Simulation summary

## monoclinic MgCrF<sub>4</sub> (C2/c, no. 15)
r2SCAN+U results
Curie point: 4.0 K
T<sub>ord</sub> (mean field): 6.7 K
paramagnetic Curie temperature θ<sub>p</sub>: 6.7 K
magnon bandwidth: 1.7 meV
spin stiffness D: 1.6 meV Å²
exchange stiffness constant: 0.04 pJ/m

## orthorhombic V<sub>2</sub>Co<sub>3</sub>Rh<sub>3</sub> (Pmmm, no. 47)
DFT (r2SCAN) results
net magnetization: 0.42 Bohr magnetons per atom

## monoclinic K<sub>3</sub>PuSe<sub>4</sub> (P2/c, no. 13)
r2SCAN+rVV10 results
energy above the hull (EAH): 84 meV/atom
atomization energy per atom: 3.56 eV per atom
D<sub>calc</sub>: 4.45 g/cm^3
heat of formation with spin-orbit effects included: -1.424 eV per atom

## quaternary Heusler MnRhCoSn(1 1 0) surface, t<sub>film</sub> = 6.4 Å
DFT (r2SCAN) results
remark: doubtful
specific surface energy: 1.68 J/m^2

## tetragonal Hf<sub>2</sub>CrIn (P4/mmm, no. 123)
PET-OMat-S (machine-learned potential) results
remark: without LO-TO splitting
ω<sub>max</sub>(Γ): 198 cm⁻¹

## monoclinic Mg<sub>3</sub>Ag<sub>4</sub>Sn<sub>2</sub> (C2/m, no. 12)
DFT (r2SCAN) results
PDOS(E<sub>F</sub>) of silver 4d orbitals per eV per atom of Ag: 0.038
PDOS(E<sub>F</sub>) of tin 5s orbitals per eV per atom of Sn: 0.048
PDOS(E<sub>F</sub>) of tin 5p orbitals per eV per atom of Sn: 0.42

## Ca3V2O3S4 (P63)
r2SCAN+SOC results
spin magnetisation: 0.11 T

## orthorhombic Sc<sub>4</sub>SnSiN (Cmcm, no. 63)
DFT (r2SCAN) results
worst-axis ρ<sub>0λ</sub>: 28.1 ×10⁻¹⁶ Ω m²
spin polarization P of the electric current: 26 %

## monoclinic Cu<sub>2</sub>S (P2<sub>1</sub>, no. 4)
hybrid DFT (HSE06) results
calculated smallest direct gap: 0.78 eV
calculated fundamental gap including spin–orbit effects: 0.65 eV
calculated E<sub>g</sub>^dir (with SOC): 0.77 eV
expt.: Cu2S (monoclinic low chalcocite, P21/c): smallest direct gap = 1.47 eV (nanostructure, film, UV-visible reflectance); Cu2S (phase not stated): band gap = 1.16 eV

## cubic V<sub>2</sub>MoFe(1 1 1) surface (Fm-3m, no. 225), a half layer of Fe termination above V
DFT (r2SCAN) results
specific surface energy: 3.04 J/m^2

## Mo3V (Cmcm)
HISS results
N(E) within ~0.2 eV of E<sub>F</sub>: 0.339 states/eV per atom

## monoclinic SrCO<sub>3</sub> (C2/m, no. 12)
DFT (r2SCAN) results
electron effective mass along b: 0.61 mₑ
electron effective mass at 5° from the normal to the ab plane: 0.66 mₑ
m<sub>e</sub>* at 5° from a: 1.0 mₑ

## triclinic C<sub>9</sub>H<sub>9</sub>ClN<sub>2</sub>O<sub>2</sub> (P-1, no. 2)
r2SCAN+rVV10 results
stiffness coefficient c<sub>24</sub>: 3.1 GPa
stiffness coefficient c<sub>25</sub>: 0.0 GPa
stiffness coefficient c<sub>26</sub>: -3.2 GPa
stiffness coefficient c<sub>34</sub>: -4.4 GPa
stiffness coefficient c<sub>35</sub>: -7.3 GPa
stiffness coefficient c<sub>36</sub>: 2.2 GPa

## cubic AgIn<sub>2</sub>S<sub>4</sub> (Fd-3m, no. 227)
DFT (r2SCAN) results
R at λ = 450 nm: 17 %
R at λ = 550 nm: 12 %
R at λ = 633 nm: 11 %
R at λ = 650 nm: 11 %

## cubic MoGe (P2<sub>1</sub>3, no. 198)
DFT (r2SCAN) results
shear modulus: 116 GPa
E: 292 GPa

## ZnGeAsP (Cc), (010) surface, ending in ZnGeAsP over ZnGeAsP, from the bulk band edges
hybrid DFT (HSE06) results
valence band maximum below the vacuum level: 5.40 eV